GGA-PBEsol run on trigonal CaCd2Sb2 [No. 164] finished: wavenumber of the lowest-lying optical phonon at the Brillouin zone centre (negative if imaginary) = 45.58 cm^-1, mean coefficient of linear thermal expansion at T = 300 K = 15.88 10⁻⁶/K, basal-plane linear expansion coefficient α⊥ at 300 K = 13.15 10⁻⁶/K, linear thermal expansion coefficient parallel to the c axis at 300 K = 21.34 10⁻⁶/K, Grüneisen constant γ at 300 K = 1.465, Cp at 300 K = 124.25 J/(mol K)
PET-OMAD-S (machine-learned potential) run on cubic Pd [No. 225] finished: mean coefficient of linear thermal expansion at T = 300 K = 13.03 10⁻⁶/K, Grüneisen constant γ at 300 K = 2.958, Cp at 300 K = 24.65 J/(mol K), S(298.15 K) = 35.51 J/(mol K) [experimental value: linear thermal expansion coefficient 11.8 10⁻⁶/K (273 to 373 K), Grüneisen parameter 2.23 (fcc, 298 K, from expansion, compressibility and heat capacity), heat capacity 26 J/(mol K) (fcc, 298 K), standard entropy 37.61 J/(mol K) (298 K)]
PET-OMAD-S (machine-learned potential) run on rock-salt ScN finished: mean coefficient of linear thermal expansion at T = 300 K = 7.870 10⁻⁶/K, Grüneisen constant γ at 300 K = 1.641, Cp at 300 K = 37.84 J/(mol K), S(298.15 K) = 29.70 J/(mol K) [experimental value: linear thermal expansion coefficient 8.4 10⁻⁶/K (face-centred cubic, 293 to 1343 K), heat capacity 37 J/(mol K), standard entropy 30 J/(mol K)]
PET-OMAD-S (machine-learned potential) run on trigonal SiC [No. 156] finished: wavenumber of the lowest-lying optical phonon at the Brillouin zone centre (negative if imaginary) = 157.8 cm^-1, mean coefficient of linear thermal expansion at T = 300 K = 2.241 10⁻⁶/K, basal-plane linear expansion coefficient α⊥ at 300 K = 1.987 10⁻⁶/K, linear thermal expansion coefficient parallel to the c axis at 300 K = 2.749 10⁻⁶/K, Grüneisen constant γ at 300 K = 0.617, Cp at 300 K = 28.18 J/(mol K) [experimental value: SiC (6H, P63mc): linear thermal expansion coefficient 4.2 10⁻⁶/K (in the basal plane, 273 to 696 K); SiC (phase not stated): linear thermal expansion coefficient 4.8 10⁻⁶/K (273 to 1273 K, CVD), Grüneisen parameter 0.76 (300 K), heat capacity 28 J/(mol K) (CVD, at 273 or 293 K); SiC (α, hexagonal, P63mc): linear thermal expansion coefficient 4.8 10⁻⁶/K (single crystal, along c, 293 to 1073 K)]
PET-OMAD-S (machine-learned potential) run on L12 YPt3 [No. 221] finished: wavenumber of the lowest-lying optical phonon at the Brillouin zone centre (negative if imaginary) = 121.8 cm^-1, mean coefficient of linear thermal expansion at T = 300 K = 10.62 10⁻⁶/K, Grüneisen constant γ at 300 K = 2.369, Cp at 300 K = 98.52 J/(mol K), S(298.15 K) = 155.80 J/(mol K)
PBEsol, quasi-harmonic to first order, at constant pressure, with the electrons' part, if any run on sulvanite-type Cu3TaS4 finished: molar heat capacity Cp at 300 K using the PBEsol functional = 182.4 J/(mol K)
r²SCAN+D4, harmonic run on rhombohedral Li4SeBr2 [No. 160] finished: ratio of the frequencies just above and just below the lowest phonon gap in r2SCAN (1 for a gapless spectrum) = 1.26, zero-point energy (r2SCAN) = 39.6 meV/atom, lattice vibrational entropy (r2SCAN, T = 298 K) = 221.2 J/(mol K)
GGA-PBEsol run on RuB2 [Fddd] finished: wavenumber of the lowest-lying optical phonon at the Brillouin zone centre (negative if imaginary) = 272.5 cm^-1, mean coefficient of linear thermal expansion at T = 300 K = 4.558 10⁻⁶/K, Grüneisen constant γ at 300 K = 1.285, Cp at 300 K = 52.14 J/(mol K), S(298.15 K) = 39.42 J/(mol K)
a learned potential, quasi-harmonic to first order, at constant pressure, on a structure that the potential relaxed and DFT didn't run on hexagonal Zr5Hg3N [No. 193] finished: constant-pressure heat capacity at 300 K from a machine-learning potential = 211.5 J/(mol K)
GGA-PBEsol run on CsCl-type RuAl finished: mean coefficient of linear thermal expansion at T = 300 K = 7.833 10⁻⁶/K, Grüneisen constant γ at 300 K = 1.823, Cp at 300 K = 45.86 J/(mol K), S(298.15 K) = 50.82 J/(mol K)
GGA-PBEsol run on Li2AuGe [F-43m] finished: wavenumber of the lowest-lying optical phonon at the Brillouin zone centre (negative if imaginary) = 128.3 cm^-1, mean coefficient of linear thermal expansion at T = 300 K = 21.65 10⁻⁶/K, Grüneisen constant γ at 300 K = 1.820, Cp at 300 K = 92.92 J/(mol K), S(298.15 K) = 125.00 J/(mol K)
self-consistent phonons (a learned potential corrected by PBEsol, on DFT's structure as the potential relaxed it when warm) run on orthorhombic IrPS [No. 31], temperature: 300 finished: static frequency ω of the lowest-lying unit-cell-doubling phonon at T = 300 K by SCPH on a PBEsol-corrected potential = 78 cm^-1, lowest static ω_opt(Γ) (SCPH, 300 K, PBEsol-corrected potential) = 130 cm^-1, V(300 K) from SCPH with a PBEsol-corrected MLIP = 15.46 A^3/atom, phonon entropy Sph (300 K, SCPH, PBEsol-corrected machine-learning force field) = 62.1 J/(mol K)
GGA-PBEsol run on low cristobalite (SiO2) finished: wavenumber of the lowest-lying optical phonon at the Brillouin zone centre (negative if imaginary) = 45.13 cm^-1, mean coefficient of linear thermal expansion at T = 300 K = 28.28 10⁻⁶/K, basal-plane linear expansion coefficient α⊥ at 300 K = 21.59 10⁻⁶/K, Grüneisen constant γ at 300 K = 0.628, Cp at 300 K = 46.11 J/(mol K), S(298.15 K) = 47.31 J/(mol K) [experimental value: linear thermal expansion coefficient 12.5 10⁻⁶/K (α-cristobalite, 293 to 373 K), heat capacity 45 J/(mol K) (low cristobalite, 298 K), standard entropy 43.43 J/(mol K) (low cristobalite, 298 K); SiO2 (α-quartz, P3121): Grüneisen parameter 0.67 (293 K)]
PET-OMAD, harmonic (on a structure that the potential relaxed and DFT didn't) run on cubic Cs2GeF6 [No. 225], element: Cs finished: upper-to-lower edge frequency ratio of the lowest phonon band gap (machine-learning potential, 1 if no gap) = 2.24, ZPE (MLIP) = 44.1 meV/atom, vibrational entropy at 298 K from a machine-learning potential = 301.5 J/(mol K), harmonic heat capacity at 298 K by a learned potential = 193.5 J/(mol K), MLIP-predicted mean cesium phonon frequency = 55 cm^-1, rms displacement of Cs along one axis at 298 K from a machine-learned potential = 0.163 angstrom
GGA-PBEsol run on tetragonal NbIr [No. 123] finished: wavenumber of the lowest-lying optical phonon at the Brillouin zone centre (negative if imaginary) = 151.4 cm^-1, mean coefficient of linear thermal expansion at T = 300 K = 7.046 10⁻⁶/K, basal-plane linear expansion coefficient α⊥ at 300 K = 7.399 10⁻⁶/K, linear thermal expansion coefficient parallel to the c axis at 300 K = 6.340 10⁻⁶/K, Grüneisen constant γ at 300 K = 2.285, Cp at 300 K = 49.54 J/(mol K)
GGA-PBE run on B1 LiF finished: mean coefficient of linear thermal expansion at T = 300 K = 36.06 10⁻⁶/K, Grüneisen constant γ at 300 K = 1.787, Cp at 300 K = 43.70 J/(mol K), S(298.15 K) = 37.98 J/(mol K) [experimental value: linear thermal expansion coefficient 36 10⁻⁶/K, Grüneisen parameter 1.6 (rock salt, single crystal, 300 K, from expansion, bulk modulus and heat capacity), heat capacity 41.686 J/(mol K) (298.15 K, from polynomial fit to data), standard entropy 35.66 J/(mol K) (single crystal, 298.15 K, low-temperature calorimetry)]
PBEsol, harmonic run on orthorhombic Na2AuP [No. 63] finished: vibrational entropy at 298 K (PBEsol) = 152.4 J/(mol K), lowest cell-doubling zone-boundary phonon frequency from PBEsol (imaginary frequencies given as negative) = 33 cm^-1, PBEsol maximum zone-center phonon frequency without the nonanalytic term = 346 cm^-1, ⟨ωph⟩ from PBEsol = 149 cm^-1, PBEsol zero-point energy = 27.8 meV/atom, ratio of upper to lower edge frequency of the lowest phonon band gap (PBEsol, 1 if no gap) = 1.03
GGA-PBEsol run on orthorhombic ZrPtSi [No. 62] finished: wavenumber of the lowest-lying optical phonon at the Brillouin zone centre (negative if imaginary) = 80.65 cm^-1, mean coefficient of linear thermal expansion at T = 300 K = 7.509 10⁻⁶/K, Grüneisen constant γ at 300 K = 1.938, Cp at 300 K = 68.43 J/(mol K), S(298.15 K) = 86.79 J/(mol K)
GGA-PBEsol run on OsSi [Pm-3m] finished: mean coefficient of linear thermal expansion at T = 300 K = 7.077 10⁻⁶/K, Grüneisen constant γ at 300 K = 2.314, Cp at 300 K = 45.08 J/(mol K), S(298.15 K) = 51.78 J/(mol K)
PBEsol, quasi-harmonic to first order, at constant pressure, with the electrons' part, if any run on Y2CO [R-3m] finished: molar heat capacity Cp at 300 K using the PBEsol functional = 86.8 J/(mol K)
PET-OMat, by thermodynamic integration run on orthorhombic TaNiB [No. 63] finished: melting temperature Tm calculated with a foundation potential = 1966 K, latent heat of fusion (universal MLIP) = 105.0 kJ/mol, ΔV_fus/V from a universal MLIP = 5.4 %
GGA-PBEsol run on rhombohedral ordered In0.5Ga0.5O [No. 166] finished: S(298.15 K) = 45.40 J/(mol K)
GGA-PBEsol run on face-centered cubic Au, at 1.5 GPa finished: mean coefficient of linear thermal expansion at T = 300 K = 13.56 10⁻⁶/K, Grüneisen constant γ at 300 K = 3.098, Cp at 300 K = 25.60 J/(mol K), S(298.15 K) = 47.25 J/(mol K) [experimental value: Au (Fm-3m) at ambient pressure: linear thermal expansion coefficient 14 10⁻⁶/K (bonding wire), Grüneisen parameter 2.944 (derived from tabulated expansion, bulk modulus, density and specific heat), heat capacity 25.4 J/(mol K) (298.15 K, evaluated compilation), standard entropy 47.4 J/(mol K) (298.15 K, evaluated compilation)]
PET-OMAD-S (machine-learned potential) run on orthorhombic TaP [No. 43] finished: mean coefficient of linear thermal expansion at T = 300 K = 5.857 10⁻⁶/K, Grüneisen constant γ at 300 K = 1.510, Cp at 300 K = 43.68 J/(mol K), S(298.15 K) = 50.42 J/(mol K)
GGA-PBEsol run on O3-NaRhO2 [R-3m] finished: wavenumber of the lowest-lying optical phonon at the Brillouin zone centre (negative if imaginary) = 175.1 cm^-1, mean coefficient of linear thermal expansion at T = 300 K = 11.19 10⁻⁶/K, Grüneisen constant γ at 300 K = 1.392, Cp at 300 K = 78.96 J/(mol K), S(298.15 K) = 71.12 J/(mol K)
PET-OMAD-S (machine-learned potential) run on defect chalcopyrite ZnGa2Te4 finished: wavenumber of the lowest-lying optical phonon at the Brillouin zone centre (negative if imaginary) = 57.90 cm^-1, mean coefficient of linear thermal expansion at T = 300 K = 10.24 10⁻⁶/K, Grüneisen constant γ at 300 K = 0.745, Cp at 300 K = 169.54 J/(mol K), S(298.15 K) = 296.94 J/(mol K) [experimental value: ZnGa2Te4 (phase not stated): heat capacity 174.8 J/(mol K) (300 K, smoothed values)]
GGA-PBEsol run on ilmenite CdSnO3 [No. 148] finished: wavenumber of the lowest-lying optical phonon at the Brillouin zone centre (negative if imaginary) = 104.1 cm^-1, mean coefficient of linear thermal expansion at T = 300 K = 7.434 10⁻⁶/K, Grüneisen constant γ at 300 K = 1.219, Cp at 300 K = 100.90 J/(mol K), S(298.15 K) = 110.85 J/(mol K)
GGA-PBEsol run on hexagonal Na [No. 194] (remark: doubtful) finished: mean coefficient of linear thermal expansion at T = 300 K = 50.68 10⁻⁶/K, linear thermal expansion coefficient parallel to the c axis at 300 K = 56.92 10⁻⁶/K, Grüneisen constant γ at 300 K = 1.120, Cp at 300 K = 26.11 J/(mol K) [experimental value: Na (Im-3m): linear thermal expansion coefficient 71 10⁻⁶/K, Grüneisen parameter 1.25 (293 K, from expansion); Na (bcc): linear thermal expansion coefficient 72 10⁻⁶/K (mean value, mostly over 0-100 C); Na (bcc, Im-3m): heat capacity 28.1 J/(mol K) (298 K)]
GGA-PBEsol run on orthorhombic SrFe2As2 [No. 69] finished: mean coefficient of linear thermal expansion at T = 300 K = 12.34 10⁻⁶/K, Grüneisen constant γ at 300 K = 1.183, Cp at 300 K = 118.30 J/(mol K), S(298.15 K) = 153.35 J/(mol K)
GGA-PBEsol run on wurtzite InN [No. 186] finished: S(298.15 K) = 45.96 J/(mol K) [experimental value: standard entropy 43.5 J/(mol K) (hexagonal, 298 K)]
GGA-PBEsol run on cubic LiPdGa2 [No. 225] finished: wavenumber of the lowest-lying optical phonon at the Brillouin zone centre (negative if imaginary) = 147.9 cm^-1, mean coefficient of linear thermal expansion at T = 300 K = 18.66 10⁻⁶/K, Grüneisen constant γ at 300 K = 2.036, Cp at 300 K = 95.56 J/(mol K), S(298.15 K) = 134.36 J/(mol K)
GGA-PBEsol run on face-centered cubic Li finished: mean coefficient of linear thermal expansion at T = 300 K = 37.40 10⁻⁶/K, Grüneisen constant γ at 300 K = 0.829, Cp at 300 K = 23.49 J/(mol K), S(298.15 K) = 26.23 J/(mol K) [experimental value: Li (Im-3m): linear thermal expansion coefficient 46.6 10⁻⁶/K (295 K), Grüneisen parameter 0.81, standard entropy 29.12 J/(mol K) (298.15 K); Li (phase not stated): heat capacity 24.8 J/(mol K) (298.15 K, 99.95% Li, previously cooled to 85 K, repeat run)]